Calculations on CaSc2O4 in Pnma with r²SCAN yield a thermal expansion at 300 K (a) of 12.9 ppm/K, a thermal expansion at 300 K (b) of 8.9 ppm/K and a thermal expansion at 300 K (c) of 8.4 ppm/K.
As measured, Mg3O8P2 (P21/c) has a linear thermal expansion coefficient of 7.97 10⁻⁶/K (farringtonite, Mg3O8P2-I, 293 K, high-temperature powder XRD). Calculations on farringtonite Mg3O8P2 in P2_1/c, No. 14 with r²SCAN yield a thermal expansion at 300 K (a) of 1.3 ppm/K, a thermal expansion at 300 K (b) of 14.2 ppm/K and a thermal expansion at 300 K (c) of 4.3 ppm/K.
Calculations on B4Cr in Pnnm, No. 58 with r²SCAN yield a thermal expansion at 300 K (a) of 6.3 ppm/K, a thermal expansion at 300 K (b) of 3.3 ppm/K and a thermal expansion at 300 K (c) of 5.7 ppm/K.
With r²SCAN, we obtain for B2V3 in P4/mbm, No. 127 a thermal expansion at 300 K (a) of 5.6 ppm/K, a thermal expansion at 300 K (b) of 5.6 ppm/K and a thermal expansion at 300 K (c) of 4.8 ppm/K.